DFT results

crystal	space group	case	measured	method	result
PdPtP₄	P2₁/c, no. 14	-	-	PBEsol, harmonic, at constant volume	harmonic heat capacity at 298 K by PBEsol 124.8 J/(mol K)
Sm2CoAlO6	R-3	-	-	r2SCAN+U, quasi-harmonic to first order, at constant pressure, with the electrons' part, if any	heat capacity at constant pressure at 300 K by r2SCAN+U 190 J/(mol K)
Ta₂NbB₆	R3̄m, no. 166	-	-	PBEsol	mean linear thermal expansion coefficient at 300 K 5.891 10⁻⁶/K; mean Grüneisen parameter at 300 K 1.830; heat capacity at constant pressure at 300 K 150.03 J/(mol K); entropy at 298.15 K 134.01 J/(mol K)
wurtzite BP	-	under 8 GPa	BP (F-43m) at ambient pressure: linear thermal expansion coefficient = 2.9 10⁻⁶/K (293 K); BP (cubic, F-43m) at ambient pressure: heat capacity = 29.6 J/(mol K); BP (zincblende, F-43m) at ambient pressure: linear thermal expansion coefficient = 3.65 10⁻⁶/K	PET-OMAD-S (machine-learned potential)	lowest optical phonon at the zone centre (negative if imaginary) 178.4 cm⁻¹; mean linear thermal expansion coefficient at 300 K 1.609 10⁻⁶/K; thermal expansion coefficient across the c axis at 300 K 0.935 10⁻⁶/K; thermal expansion coefficient along the c axis at 300 K 2.955 10⁻⁶/K; mean Grüneisen parameter at 300 K 0.425; heat capacity at constant pressure at 300 K 29.14 J/(mol K)
zircon-type LuVO4	I41/amd	at 6 GPa	LuVO4 (zircon, I41/amd) at ambient pressure: linear thermal expansion coefficient = 6.34 10⁻⁶/K (298 to 1273 K, average over axes, high-temperature XRD)	PET-OMAD-S (machine-learned potential)	lowest optical phonon at the zone centre (negative if imaginary) 74.71 cm⁻¹; mean linear thermal expansion coefficient at 300 K 12.33 10⁻⁶/K; mean Grüneisen parameter at 300 K 2.452; heat capacity at constant pressure at 300 K 116.70 J/(mol K); entropy at 298.15 K 130.68 J/(mol K)
InI	Cmcm	-	linear thermal expansion coefficient = 72 10⁻⁶/K (along c, 295 K, room-temperature value quoted from Sidorov et al.), heat capacity = 12.394 cal/(mol K) (298 K), standard entropy = 123.8 J/(mol K) (orthorhombic, 298 K)	PBEsol	lowest optical phonon at the zone centre (negative if imaginary) 23.94 cm⁻¹; mean linear thermal expansion coefficient at 300 K 39.32 10⁻⁶/K; mean Grüneisen parameter at 300 K 2.097; heat capacity at constant pressure at 300 K 53.20 J/(mol K); entropy at 298.15 K 116.92 J/(mol K)
Tl₂HgO₂	C2/m, no. 12	-	-	r2SCAN+rVV10, harmonic, at constant volume	harmonic heat capacity at 298 K by r2SCAN 112.0 J/(mol K)
Nb₄SnB₂S	P6̄m2, no. 187	-	-	PET-OMat, quasi-harmonic to first order, at constant pressure (on a structure that the potential relaxed and DFT didn't)	heat capacity at constant pressure at 300 K by a learned potential 165.6 J/(mol K)
NbAsP	Cm, no. 8	-	-	PBEsol	mean linear thermal expansion coefficient at 300 K 6.111 10⁻⁶/K; mean Grüneisen parameter at 300 K 1.247; heat capacity at constant pressure at 300 K 67.17 J/(mol K); entropy at 298.15 K 74.04 J/(mol K)
rock-salt AgCl	Fm-3m	-	linear thermal expansion coefficient = 30 10⁻⁶/K (cubic), Grüneisen parameter = 2.12 (derived from expansion, compressibility and heat capacity), heat capacity = 50.8 J/(mol K) (273 K), standard entropy = 96 J/(mol K) (cubic, 298 K)	PBEsol	mean linear thermal expansion coefficient at 300 K 27.33 10⁻⁶/K; mean Grüneisen parameter at 300 K 2.334; heat capacity at constant pressure at 300 K 51.50 J/(mol K); entropy at 298.15 K 95.20 J/(mol K)
OsAl	Pm-3m	-	-	PET-OMAD-S (machine-learned potential)	mean linear thermal expansion coefficient at 300 K 7.359 10⁻⁶/K; mean Grüneisen parameter at 300 K 1.902; heat capacity at constant pressure at 300 K 44.90 J/(mol K); entropy at 298.15 K 55.04 J/(mol K)
Sr₃CaTe₄	Pm3̄m, no. 221	-	-	PBEsol	mean linear thermal expansion coefficient at 300 K 15.73 10⁻⁶/K; mean Grüneisen parameter at 300 K 1.495; heat capacity at constant pressure at 300 K 199.36 J/(mol K); entropy at 298.15 K 358.16 J/(mol K)